Q: What NMR chemical shift has been measured for CsF (Fm-3m, relative to CFCl₃, by magic-angle-spinning NMR, for F)?
A: -11 ppm.